{"formula": "Al2Eu3Ge4", "sg": "#12", "xc": "r²SCAN", "free-carrier plasma frequency [eV]": 1.35, "root-mean-square Fermi velocity [×10⁵ m/s]": 2.60, "electrical resistivity times electron MFP [×10⁻¹⁶ Ω m²]": 77.6, "minimum plasma energy ħω_p [eV]": 1.01, "maximum plasma frequency [eV]": 1.68, "ρλ product along the best axis [×10⁻¹⁶ Ω m²]": 54.8}
{"formula": "gamma-Ni2SiO4", "case": "-1.5% uniaxial strain along [111], other dimensions held", "xc": "r²SCANh", "largest single-site spin moment (m_max) [Bohr magnetons]": 1.701, "experiment": "Ni2SiO4 (Pnma): ordered moment 2.08 μB (for Ni, the larger of two sites' moments, at 2 K, by neutron diffraction, on a powder)"}
{"formula": "Na4Ni5P6O22", "sg": "#14", "xc": "r²SCAN+U", "average electron effective mass [m₀]": 20.00}
{"formula": "Sr3Au2Ge2", "sg": "C2/m", "xc": "r²SCAN", "principal EFG component Vzz at the Ge site [×10²¹ V/m²]": 6.81, "magnitude of the Ge quadrupole coupling constant [MHz]": 32.3, "Ge NQR frequency ν_NQR (highest line) [MHz]": 5.37}
{"formula": "α-quartz SiO2", "case": "fluorine interstitial next to substitutional carbon on the oxygen site", "xc": "HSE06", "remark": "C_O–F_i(-3) can rearrange into a lower defect; C_O–F_i(-3) may not be converged; C_O–F_i can rearrange into a lower defect", "spin magnetic moment in the -3 charge state [Bohr magnetons]": 0}
{"formula": "Cu5Sn2Te7", "sg": "C2", "xc": "r²SCAN+rVV10", "K0 [GPa]": 57}
{"formula": "Ga2Cu2Te3Se", "sg": "#5", "xc": "r²SCAN+rVV10", "stiffness coefficient c46 [GPa]": -0.3}
{"formula": "V3LiCs2F12", "sg": "#148", "xc": "r²SCAN+U", "Pugh's ratio B/G": 1.81, "vl [km/s]": 4.53, "shear sound velocity [km/s]": 2.55, "average elastic wave velocity vm [km/s]": 2.84, "Debye temperature TD [K]": 339, "theoretical minimum κL [W m-1 K-1]": 0.86}